| Crystal | Space group | experiment | Theory | a-axis lattice thermal conductivity at 300 K (r2SCAN, phonon BTE) [W/(m K)] | Component of the lattice thermal conductivity tensor along b at 300 K (DFT-r2SCAN, BTE) [W/(m K)] | κ_L,c(300 K) from DFT (r2SCAN) + phonon BTE [W/(m K)] | Λ_50 at 300 K (phonon BTE, r2SCAN) [nm] | r2SCAN-BTE orientationally averaged lattice thermal conductivity at 300 K in the isotopically pure limit [W/(m K)] | Four-phonon scattering rate of heat-carrying phonons normalized to their total rate at 300 K (Boltzmann equation, r2SCAN functional) [%] |
|---|---|---|---|---|---|---|---|---|---|
| TaNbO₄ | No. 12 | - | DFT (r2SCAN) | 9.91 | 14.81 | 9.52 | 60.2 | 11.29 | 4.7 |
| chalcopyrite ZnSiAs2 | I-42d | thermal conductivity = 14 W/(m K) (300 K), thermal conductivity = 14 W/(m K) (298 K) | DFT (r2SCAN) | 22.66 | 22.66 | 20.84 | 256.0 | 22.94 | 9.5 |
| Te4O9 | R-3 | - | r2SCAN+rVV10 | 3.67 | 3.67 | 1.28 | 37.6 | 2.89 | 9.0 |